At the DFT (r2SCAN) level, HgMn$_3$S$_2$Te$_2$ (space group No. 160) (remark: not the ground state; doubtful: two programs disagree under PBEsol) shows a c-axis lattice parameter of 41.90 angstrom.
According to DFT (r2SCAN), Y$_2$AuPd$_3$ (space group No. 99) (+1.5% uniaxial strain along [100]) has a c-axis lattice parameter of 8.938 angstrom, a theoretical density of 9.796 g/cm^3, an average distance from each atom to its closest neighbor of 2.940 angstrom, a minimum distance from Au to its nearest neighbors of 2.963 angstrom, a maximum first-shell Au–neighbour separation r$_{max}$ of 3.009 angstrom and a strain averaged over the two transverse directions of -0.567 %.
According to DFT-PBEsol, Zr$_2$OsCo (space group No. 166) (-1.5% biaxial strain in the (110) plane) (remark: not the ground state) has a c-axis lattice parameter of 11.16 angstrom, a theoretical density of 11.03 g/cm^3, an average distance from each atom to its closest neighbor of 2.736 angstrom, a minimum distance from Os to its nearest neighbors of 2.738 angstrom, a maximum first-shell Os–neighbour separation r$_{max}$ of 2.790 angstrom and a relative change in the (110) interplanar spacing of 1.555 %.
At the DFT-PBEsol level, CsHF (space group No. 12) (+1.5% uniaxial strain along [100]) (remark: doubtful) shows a c-axis lattice parameter of 8.529 angstrom and a strain averaged over the two transverse directions of -0.274 %.
At the DFT (r2SCAN) level, Ga3B3As4Sb2 (space group P3m1) (remark: doubtful: two programs disagree under PBEsol) shows a c-axis lattice parameter of 18.97 angstrom.
At the hybrid DFT (HSE06) level, NiZrO$_3$ (space group No. 148) (+0.5% biaxial strain in the (10-10) plane) shows a c-axis lattice parameter of 14.02 angstrom, a theoretical density of 5.742 g/cm^3, an average distance from each atom to its closest neighbor of 2.037 angstrom, a minimum distance from O to its nearest neighbors of 2.019 angstrom, a maximum first-shell O–neighbour separation r$_{max}$ of 2.201 angstrom and a relative change in the (10-10) interplanar spacing of -0.445 %.
Experimentally, unstrained Lu2C3N6 (R32) has a = 6.273, c = 14.681 Å (293 K, diffraction). At the DFT (r2SCAN) level, Lu2C3N6 (space group R32) (+1.5% biaxial strain in the (10-10) plane) shows a c-axis lattice parameter of 15.15 angstrom, a theoretical density of 4.649 g/cm^3, an average distance from each atom to its closest neighbor of 1.416 angstrom, a minimum distance from N to its nearest neighbors of 1.224 angstrom, a maximum first-shell N–neighbour separation r$_{max}$ of 1.224 angstrom and a relative change in the (10-10) interplanar spacing of -2.301 %.
According to DFT-PBEsol, Mn$_3$Pt$_2$ (space group No. 123) (-2% uniaxial strain along [100]) (remark: not the ground state; doubtful) has a c-axis lattice parameter of 17.55 angstrom, a theoretical density of 13.65 g/cm^3, an average distance from each atom to its closest neighbor of 2.608 angstrom, a minimum distance from Pt to its nearest neighbors of 2.659 angstrom, a maximum first-shell Pt–neighbour separation r$_{max}$ of 2.791 angstrom and a strain averaged over the two transverse directions of 0.622 %.